Simulation summary

formula  space group  system  method  remark  result  experiment
CsMoBr3  I4/mcm  -  r²SCAN+U+rVV10  the magnetic order is undecided  maximum local magnetic moment 3.02 μB; saturation magnetisation μ_0M_s 0.28 T; energetic preference for ferromagnetism over the lowest-lying alternative ordering 0.0 meV per magnetic atom  -
c-boron phosphide  -  -1.5% biaxial strain parallel to (111)  GFN1-xTB (tight binding)  -  atomic volume 11.7 Å³ per atom  unstrained BP (F-43m): volume = 11.68 Å³/atom (diffraction)